{"formula": "TiClBr3", "sg": "Cc", "xc": "r2SCAN+D3(BJ)", "volume per atom [Å³ per atom]": 29}
{"formula": "Li3Cu3As2S8", "sg": "P-4", "xc": "r2SCAN", "volume per atom [Å³ per atom]": 19}
{"formula": "C13H18ClNO2", "sg": "P-1", "xc": "r2SCAN+rVV10", "volume per atom [Å³ per atom]": 9}
{"formula": "KPt5Ge2", "sg": "Immm", "xc": "r2SCAN", "volume per atom [Å³ per atom]": 18}
{"formula": "Ru3Ni", "sg": "P4/mmm", "xc": "PET-OMat-S (machine-learned potential)", "volume per atom [Å³ per atom]": 13}
{"formula": "Pb3SnSeTe3", "sg": "P4/mmm", "case": "+2% equibiaxial strain in (001)", "xc": "HISS+SOC", "volume per atom [Å³ per atom]": 33}
{"formula": "Ga4GeSb2Se", "sg": "I-42m", "xc": "PBEsol", "volume per atom [Å³ per atom]": 26}
{"formula": "RhAl2", "sg": "I4/mmm", "xc": "r2SCAN", "volume per atom [Å³ per atom]": 14}
{"formula": "Hg3SSe2", "sg": "C2/c", "xc": "r2SCAN", "volume per atom [Å³ per atom]": 28}
{"formula": "TiW6Al", "sg": "R-3m", "xc": "PET-OMat-S (machine-learned potential)", "volume per atom [Å³ per atom]": 16}
{"formula": "Y2AlSi3", "sg": "Imm2", "xc": "PBEsol", "volume per atom [Å³ per atom]": 19}
{"formula": "Rb2TiSe2S", "sg": "P-1", "xc": "r2SCAN+rVV10", "volume per atom [Å³ per atom]": 33}
{"formula": "In6Al7", "sg": "R-3m", "xc": "r2SCAN", "volume per atom [Å³ per atom]": 21}
{"formula": "Nb2Pd9Sb", "sg": "P4/mmm", "xc": "r2SCAN", "volume per atom [Å³ per atom]": 16}
{"formula": "TiMo7", "sg": "Im-3m", "xc": "r2SCAN", "volume per atom [Å³ per atom]": 16}
{"formula": "CaMgNp2O8", "sg": "Cmmm", "xc": "r2SCAN", "volume per atom [Å³ per atom]": 13}
{"formula": "stannite-type copper zinc germanium selenide", "expt.": "volume = 21.73 Å³/atom (diffraction)", "xc": "PBEsol", "volume per atom [Å³ per atom]": 21}
{"formula": "CsCl-type PdAl", "xc": "r2SCAN", "volume per atom [Å³ per atom]": 14}
{"formula": "BaW2O6", "sg": "C2/m", "xc": "r2SCAN+U", "volume per atom [Å³ per atom]": 16}
{"formula": "Ta4Nb7Mo", "sg": "I4/mmm", "xc": "BEEF-vdW", "volume per atom [Å³ per atom]": 18}
{"formula": "Ti3TaMn4", "sg": "C2/m", "xc": "PET-OMat-S (machine-learned potential)", "volume per atom [Å³ per atom]": 14}
{"formula": "KNa3Au2Bi2", "sg": "Pm", "xc": "r2SCAN+rVV10", "volume per atom [Å³ per atom]": 28}
{"formula": "Zr2CuAl", "sg": "P4/mmm", "xc": "r2SCAN", "volume per atom [Å³ per atom]": 18}
{"formula": "CGeSi3", "sg": "C2/m", "xc": "PBEsol", "volume per atom [Å³ per atom]": 16}